PET-MAD, anharmonic (SCPH), at 300 K (on a structure that the potential relaxed and DFT didn't) predicts that orthorhombic Bi2Pd (Pnnm) (temperature: 300) has a V(300 K) from SCPH with an ML potential of 26.99 Å³/atom and a SCPH vibrational entropy S_vib at room temperature (MLIP) of 142.5 J/(mol K). When Bi2Pd (I4/mmm) is measured, the volume is 24.46 Å³/atom (diffraction).

PET-OMat, quasi-harmonic to first order, at constant pressure (on a structure that the potential relaxed and DFT didn't) predicts that tetragonal PaFeO4 (I4_1/amd) has a molar heat capacity Cp at room temperature using a machine-learning force field of 121.2 J/(mol K).

PET-OMAD-S (machine-learned potential) gives rocksalt PbTe an average linear thermal expansion coefficient at room temperature of 24.56 ppm/K, a Grüneisen parameter at room temperature of 2.443, a CP(T = 300 K) of 52.04 J/(mol K) and a S_298.15 of 110.44 J/(mol K). Experiment gives it a linear thermal expansion coefficient of 20 10⁻⁶/K (rock-salt, 300 K), a Grüneisen parameter of 2.03 (rocksalt, X-ray diffraction), a heat capacity of 50.5 J/(mol K) (298 K) and a standard entropy of 110 J/(mol K) (298.15 K, evaluated compilation).

GGA-PBEsol gives hexagonal close-packed Re (2 GPa) a min. optical phonon freq. at Γ (imag. as negative) of 86.73 1/cm, an average linear thermal expansion coefficient at room temperature of 5.360 ppm/K, a linear thermal expansion coefficient perpendicular to the c axis at room temperature of 5.792 ppm/K, a linear thermal expansion coefficient parallel to the c axis at room temperature of 4.498 ppm/K, a Grüneisen parameter at room temperature of 2.348 and a CP(T = 300 K) of 24.79 J/(mol K). In experiments on Re (P63/mmc) at ambient pressure, the linear thermal expansion coefficient is 6.2 10⁻⁶/K (polycrystal, 298 K, CRC Handbook value), the linear thermal expansion coefficient is 6.25 10⁻⁶/K (along c, 293 to 1200 K) and the Grüneisen parameter is 2.44. In experiments on Re (hcp (A3), P63/mmc) at ambient pressure, the linear thermal expansion coefficient is 6.7 10⁻⁶/K (in the basal plane, 293 to 773 K). In experiments on Re (hexagonal, P63/mmc) at ambient pressure, the heat capacity is 25.7 J/(mol K) (298 K).

PET-OMat, quasi-harmonic to first order, at constant pressure (on a structure that the potential relaxed and DFT didn't) gives orthorhombic Al2NiCe (Cmcm) a molar heat capacity Cp at room temperature using a machine-learning force field of 92.8 J/(mol K).

PET-OMAD-S (machine-learned potential) gives hcp Mg (P6_3/mmc) an average linear thermal expansion coefficient at room temperature of 25.30 ppm/K, a Grüneisen parameter at room temperature of 1.547, a CP(T = 300 K) of 24.32 J/(mol K) and a S_298.15 of 31.43 J/(mol K). In the lab, it shows a linear thermal expansion coefficient of 25.7 10⁻⁶/K (hcp, average over directions), a Grüneisen parameter of 1.46 (at normal volume (V/V0 = 1)), a heat capacity of 25 J/(mol K) (300 K) and a standard entropy of 32.7 J/(mol K) (hcp, 298 K).

PET-OMAD-S (machine-learned potential) gives ZnO a min. optical phonon freq. at Γ (imag. as negative) of 86.12 1/cm, an average linear thermal expansion coefficient at room temperature of 4.117 ppm/K, a Grüneisen parameter at room temperature of 0.618, a CP(T = 300 K) of 40.56 J/(mol K) and a S_298.15 of 45.86 J/(mol K). In the lab, ZnO (P63mc) shows a linear thermal expansion coefficient of 3 10⁻⁶/K (ceramic, 298 K, 0.5% porosity), a Grüneisen parameter of 0.806 (wurtzite, single crystal, 293 K, ultrasonic pulse), a heat capacity of 40.2 J/(mol K) (hexagonal, single crystal) and a standard entropy of 10.4 cal/(mol K) (298 K, heat capacity integration).

r2SCAN+U, quasi-harmonic to first order, at constant pressure, with the electrons' part, if any gives tetragonal WCrAlO6 (P4_2nm) a heat capacity at constant pressure at room temperature (r2SCAN+U) of 157.5 J/(mol K).

r2SCAN, harmonic, at constant volume gives tetragonal TmLiO2 (I4_1/amd) a r2SCAN harmonic phonon heat capacity at 298 K of 81.6 J/(mol K).

PBEsol, quasi-harmonic to first order, at constant pressure, with the electrons' part, if any gives orthorhombic Al4CO3S (Cmc2_1) an isobaric heat capacity Cp at room temperature (PBEsol) of 155.7 J/(mol K).

PET-OMAD-S (machine-learned potential) gives InAlP2 (P3m1) a min. optical phonon freq. at Γ (imag. as negative) of 70.06 1/cm, an average linear thermal expansion coefficient at room temperature of 3.325 ppm/K, a linear thermal expansion coefficient perpendicular to the c axis at room temperature of 4.204 ppm/K, a linear thermal expansion coefficient parallel to the c axis at room temperature of 1.567 ppm/K, a Grüneisen parameter at room temperature of 0.461 and a CP(T = 300 K) of 87.20 J/(mol K).

GGA-PBE gives AlB2-type HfB2 (P6/mmm) a min. optical phonon freq. at Γ (imag. as negative) of 438.1 1/cm, an average linear thermal expansion coefficient at room temperature of 5.010 ppm/K, a linear thermal expansion coefficient perpendicular to the c axis at room temperature of 4.270 ppm/K, a linear thermal expansion coefficient parallel to the c axis at room temperature of 6.491 ppm/K, a Grüneisen parameter at room temperature of 1.397 and a CP(T = 300 K) of 49.14 J/(mol K). In the lab, it shows a linear thermal expansion coefficient of 5.7 10⁻⁶/K, a linear thermal expansion coefficient of 5.2 10⁻⁶/K (in the basal plane, 300 K, high-temperature X-ray powder diffraction), a linear thermal expansion coefficient of 6 10⁻⁶/K (along c, 300 K, high-temperature X-ray powder diffraction) and a heat capacity of 49.45 J/(mol K) (AlB2 type).

PET-OMAD-S (machine-learned potential) gives KBiS2 (R-3m) a S_298.15 of 153.00 J/(mol K).

GGA-PBEsol gives tetragonal InScN2 (P4/mmm) an average linear thermal expansion coefficient at room temperature of 9.715 ppm/K, a Grüneisen parameter at room temperature of 2.004, a CP(T = 300 K) of 82.68 J/(mol K) and a S_298.15 of 82.56 J/(mol K).

GGA-PBEsol gives CaMg2Bi2 (P-3m1) (at 2 GPa) a S_298.15 of 194.00 J/(mol K).

GGA-PBE predicts that B2 AlIr (Pm-3m) (5 GPa) has an average linear thermal expansion coefficient at room temperature of 7.499 ppm/K, a Grüneisen parameter at room temperature of 2.049, a CP(T = 300 K) of 45.48 J/(mol K) and a S_298.15 of 54.86 J/(mol K).

PBEsol, harmonic gives tetragonal In2BaPo4 (I422) (element: Ba) a PBEsol first phonon gap edge ratio (upper/lower, 1 if gapless) of 1.24, a phonon zero-point energy (ZPE) with the PBEsol functional of 14.3 meV per atom, a phonon entropy at 298 K calculated with the PBEsol functional of 381.5 J/(mol K), a PBEsol harmonic phonon heat capacity CV at 298 K of 172.2 J/(mol K) and a phonon band centre of the Ba sublattice (DFT-PBEsol) of 70 1/cm.

self-consistent phonons (a learned potential corrected by r2SCAN, on DFT's structure as the potential relaxed it when warm) gives tetragonal Th2HgN2Se2 (P4_2/nmc) (temperature: 300) a vibrational free energy at room temperature from SCPH with an r2SCAN-corrected potential of -20.5 meV per atom, a lattice vibrational entropy at room temperature (SCPH, ML force field corrected to r2SCAN) of 243.6 J/(mol K) and a temperature above which the structure is dynamically stable by SCPH with a machine-learning potential corrected to r2SCAN of 0.0 K.

PBEsol, quasi-harmonic to first order, at constant pressure, with the electrons' part, if any predicts that cubic Rh6Mg4ScP6 (Im-3m) has an isobaric heat capacity Cp at room temperature (PBEsol) of 393 J/(mol K).

PET-MAD, harmonic (on a structure that the potential relaxed and DFT didn't) predicts that tetragonal Zn4Cd6Hg2Ba3 (I4/mmm) has a first phononic band gap edge ratio from a machine-learned interatomic potential (upper/lower, 1 when there is no gap) of 1, a vibrational zero-point energy calculated with a machine learning force field of 15.5 meV per atom, a vibrational entropy at 298 K from a machine-learning potential of 754 J/(mol K) and a constant-volume heat capacity CV at 298 K (MLIP, harmonic approximation) of 369 J/(mol K).

PET-MAD, harmonic, on a structure that the potential relaxed and DFT didn't predicts that tetragonal IrLi5Ge2 (P-4m2) has a first phononic band gap edge ratio from a machine-learned interatomic potential (upper/lower, 1 when there is no gap) of 1.05, a vibrational zero-point energy calculated with a machine learning force field of 47.7 meV per atom and a vibrational entropy at 298 K from a machine-learning potential of 206.4 J/(mol K).

GGA-PBEsol gives elpasolite Cs2NaScF6 (Fm-3m) a min. optical phonon freq. at Γ (imag. as negative) of 74.37 1/cm, an average linear thermal expansion coefficient at room temperature of 30.47 ppm/K, a Grüneisen parameter at room temperature of 1.649, a CP(T = 300 K) of 235.8 J/(mol K) and a S_298.15 of 319.7 J/(mol K).

PBEsol, quasi-harmonic to first order, at constant pressure, with the electrons' part, if any predicts that orthorhombic CoPS (Pca2_1) has an isobaric heat capacity Cp at room temperature (PBEsol) of 61.2 J/(mol K).

PET-OMAD, harmonic (on a structure that the potential relaxed and DFT didn't) gives hexagonal BaRbAs (P6_3/mmc) (element: Ba) a first phononic band gap edge ratio from a machine-learned interatomic potential (upper/lower, 1 when there is no gap) of 1, a vibrational zero-point energy calculated with a machine learning force field of 14.8 meV per atom, a vibrational entropy at 298 K from a machine-learning potential of 153.6 J/(mol K), a constant-volume heat capacity CV at 298 K (MLIP, harmonic approximation) of 73.8 J/(mol K), an average vibrational frequency of Ba from a machine-learning potential of 81 1/cm and a 1D u_rms (Ba, 298 K, ML potential) of 0.133 Å.

PET-MAD, harmonic, on a structure that the potential relaxed and DFT didn't predicts that hexagonal Nb3BaO6 (P-62m) has a first phononic band gap edge ratio from a machine-learned interatomic potential (upper/lower, 1 when there is no gap) of 1.03, a vibrational zero-point energy calculated with a machine learning force field of 65.1 meV per atom and a vibrational entropy at 298 K from a machine-learning potential of 188 J/(mol K).

GGA-PBEsol gives cubic K4HF3 (Pm-3m) an average high-frequency dielectric constant of 2.215, an average linear thermal expansion coefficient at room temperature of 34.35 ppm/K, a Grüneisen parameter at room temperature of 1.538, a CP(T = 300 K) of 185.20 J/(mol K), a S_298.15 of 250.16 J/(mol K) and a directionally averaged long-wavelength refractive index of 1.488.

PBEsol, quasi-harmonic to first order, at constant pressure predicts that rock-salt NbC (Fm-3m) has an isobaric heat capacity Cp at room temperature (PBEsol) of 37.8 J/(mol K). In the lab, it shows a heat capacity of 36.8 J/(mol K) (298 K).

r2SCAN, harmonic predicts that cubic ZrHfBa2O6 (Fm-3m) has a first phonon band gap edge ratio from r2SCAN (upper/lower, 1 when there is no gap) of 1.13, a r2SCAN-calculated energy of zero-point motion of 52.1 meV per atom, a r2SCAN vibrational entropy at 298 K of 256 J/(mol K), a r2SCAN harmonic phonon heat capacity at 298 K of 208 J/(mol K) and a frequency of the octahedral tilting phonon from r2SCAN (imaginary values given as negative) of 43 1/cm.

PBEsol, harmonic predicts that tetragonal BaK2SiO4 (I4/mcm) (element: Si) has a PBEsol first phonon gap edge ratio (upper/lower, 1 if gapless) of 1.03, a phonon zero-point energy (ZPE) with the PBEsol functional of 59.4 meV per atom, a phonon entropy at 298 K calculated with the PBEsol functional of 199.2 J/(mol K), a phonon band centre of the Si sublattice (DFT-PBEsol) of 551 1/cm, a silicon mean force constant ⟨F⟩ calculated with PBEsol of 645 N/m and a one-dimensional root mean square displacement of silicon atoms at 0 K (PBEsol) of 0.0437 Å.

PET-OMAD-S (machine-learned potential) predicts that geikielite (TiMgO3) (5 GPa) has a min. optical phonon freq. at Γ (imag. as negative) of 221.4 1/cm, an average linear thermal expansion coefficient at room temperature of 7.532 ppm/K, a Grüneisen parameter at room temperature of 1.397, a CP(T = 300 K) of 91.55 J/(mol K) and a S_298.15 of 72.80 J/(mol K). When TiMgO3 (R-3) at ambient pressure is measured, the linear thermal expansion coefficient is 9.2 10⁻⁶/K (313 to 673 K, commercial dielectric ceramic grade) and the heat capacity is 93.05 J/(mol K) (298.15 K, evaluated compilation). When TiMgO3 (geikielite, rhombohedral, R-3) at ambient pressure is measured, the standard entropy is 17.82 cal/(mol K) (298 K).

a learned potential, harmonic, at constant volume, on a structure that the potential relaxed and DFT didn't predicts that perovskite VCdO3 has a constant-volume heat capacity CV at 298 K (MLIP, harmonic approximation) of 98.0 J/(mol K).

PBEsol, harmonic, at constant volume gives monoclinic SnO2 (C2/m) a PBEsol harmonic phonon heat capacity CV at 298 K of 56.4 J/(mol K). In the lab, SnO2 (P42/mnm) shows a heat capacity of 52.59 J/(mol K) (298.15 K, evaluated compilation).